When CsInO2 (Pna21) is calculated with DD-r²SCANH with spin-orbit coupling, the smallest vertical gap relative to the band gap E$_{g}$, both from DD-r2SCANH is 0.00 eV.
We ran DFT-LDA on half-Heusler NiTiGe and found that its bulk modulus B is 175 GPa.
When Al2Te3 (Cc) is calculated with HSE06 hybrid DFT, the magnetization M is 0.0 μ_B/atom.
We ran vdW-DF-cx on Sr2Ag (I4/mmm) and found that its mass density is 4.38 g cm⁻³ and its density of states at the Fermi level is 0.97 per eV per atom.
We ran r2SCAN meta-GGA on Zn$_{4}$TiZr (F-43m) and found that its largest atomic magnetic moment is 1.36 μB, its saturation magnetization is 0.31 T, its magnitude of the spin polarisation P at the Fermi energy is 20 % and its min(E$_{non}$-FM) − E$_{FM}$ is 48 meV per magnetic atom.
We ran VASP (PBEsol with hybrid band edges) on CuInSe$_{2}$ grown at 600 °C (anion share 1, Cu share 0.8) with Li at a doping level of 10^17.2 cm⁻³ and found that its log10 of the hole concentration in cm⁻³ is 17.07, its common logarithm of the compensating charge per cubic centimetre is 20.41 and its supersaturation in energy terms is -0.800 eV.
When Sn$_{3}$NiSc$_{5}$ (P6$_{3}$/mcm) is calculated with r2SCAN meta-GGA, the mass density is 5.48 g cm⁻³, the formation energy with respect to competing phases is 25 meV/atom, the cohesion energy is 4.53 eV atom⁻¹ and the density of states at the Fermi level is 0.66 per eV per atom.
When Cu3Sn (P63/mmc) is calculated with DFT (PBEsol), the room-temperature resistivity is 7 μΩ·cm. In experiments on Cu3Sn (Cmcm), the resistivity is 8.93 μΩ cm (polycrystal, 295 K, van der Pauw).
We ran DFT (PBEsol) on AlCuTi$_{2}$ (P4/mmm) and found that its room-temperature resistivity is 29 μΩ·cm.
When SnPd$_{2}$Mg (P6$_{3}$/mmc) is calculated with r2SCAN meta-GGA, the width of the spectral range with hyperbolic behavior is 0.00 eV, the CIE 1976 a,b chroma is 1, the perceptual lightness L* is 77, the CIELAB a* is 1, the color coordinate b* is -1 and the lowest plasma energy ħω_p over all polarisations is 5.16 eV.
When WVKCl$_{6}$ (P1) (transition: Néel) is calculated with r²SCAN linear response, mean field, the mean-field Néel temperature T_N from linear-response theory is 563 K.
When ScCa$_{3}$NaS$_{5}$ (Cm) is calculated with r²SCAN+rVV10, the calculated E$_{g}$ is 2.3 eV.
We ran r2SCAN meta-GGA on AlAu$_{2}$Na (P6$_{3}$/mmc) and found that its mass density is 9.63 g cm⁻³, its cohesion energy is 3.22 eV atom⁻¹ and its density of states at the Fermi level is 0.38 per eV per atom.
We ran PET-OMAD-S (machine-learned potential) on CdBa$_{3}$O$_{4}$ (Pm-3m) (remark: doubtful: the cell and its end members may not have kept one structure) and found that its alloy formation enthalpy from the Fm-3m parent compounds CdO and BaO is 118.6 meV/atom.
We ran r2SCAN meta-GGA on LiAgGa2S4 (I-4) and found that its mass density is 3.82 g cm⁻³, its formation energy with respect to competing phases is -1 meV/atom and its cohesion energy is 3.64 eV atom⁻¹.
When Sn$_{2}$Ir$_{2}$Ti (P-3m1) is calculated with r2SCAN meta-GGA, the shear modulus of elasticity is 71 GPa and the Young modulus is 188 GPa.